- Ca₂GaIr₄P₃ (space group #115): r2SCAN meta-GGA width of the hyperbolic region 0.04 eV, ⟨ε_2^inter⟩ (800–2500 nm) 38
- BaCrO₄Rb (space group #62): r2SCAN+U E_VBM − E_VBM(opposite spin) 2.51 eV, energy of the other spin channel's band edge above the conduction band minimum 0.85 eV
- C₂Hf₃Rh₂ (space group #139): r2SCAN meta-GGA Im ε_inter at ħω = 0.5 eV 40, Im ε_inter at ħω = 0.75 eV 27, Im ε_inter at ħω = 1 eV 16, Im ε_inter at ħω = 1.25 eV 13, Im ε_inter at ħω = 1.5 eV 14, Im ε_inter at ħω = 2 eV 18
- cristobalite-type AlO₄P (space group #82), biaxially strained by -1% in the (001) plane: MS-PBEl V/N 16 Å³/atom; vs observed: unstrained AlO4P (P3121): volume 12.86 Å³/atom (diffraction)
- InO₄V (space group #88): r2SCAN meta-GGA formation energy -2.2 eV atom⁻¹
- AuNiYZn (space group #160): MS-PBEl V/N 18 Å³/atom
- B-type O₇Si₂Tb₂: r2SCAN meta-GGA energy offset between the first and second valence bands 0.06 eV
- K2Hf2O5 (space group Pnna): r2SCAN meta-GGA average vibrational frequency of the potassium atoms 136 1/cm, average vibrational frequency of the hafnium atoms 162 1/cm, average vibrational frequency of the oxygen atoms 413 1/cm
- Nb3Mo3Si2 (space group R32): r2SCAN meta-GGA mean atoms-in-molecules (AIM) charge on Nb 0.72 e, mean atoms-in-molecules (AIM) charge on Mo -0.10 e, mean atoms-in-molecules (AIM) charge on Si -0.93 e
- Cm2Zr2O7 (space group Fd-3m): the free ion's multiplets theoretical free-ion effective moment per f ion at 300 K 7.7 Bohr magnetons
- AsTi (space group #187), biaxially strained by -2% in the (0001) plane: r2SCAN meta-GGA frequency of the lowest Γ-point optical mode (negative values denote imaginary frequencies) 259.2 1/cm
- HgS₂Tl₂ (space group #2): r2SCAN+rVV10 modulus of rigidity (G) 7 GPa, modulus of elasticity in tension 19 GPa
- AgLaSe₃Sn (space group #11): r2SCAN+rVV10 elastic modulus c46 -3.1 GPa
- Hf₂MnNi₉ (space group #123): r2SCAN meta-GGA calculated VBM–CBM gap 0.0 eV
- BaCl₄Zn (space group #60), (010) face, terminated by 2 Cl, with Zn beneath, from the bulk band edges: HSE06 hybrid DFT valence band maximum below the vacuum level 8.5 eV
- Ga₃Ir₂Ti₃ (space group #189): r2SCAN meta-GGA (remark: without LO-TO splitting) highest phonon wavenumber at q = 0 (without LO–TO splitting) 316 1/cm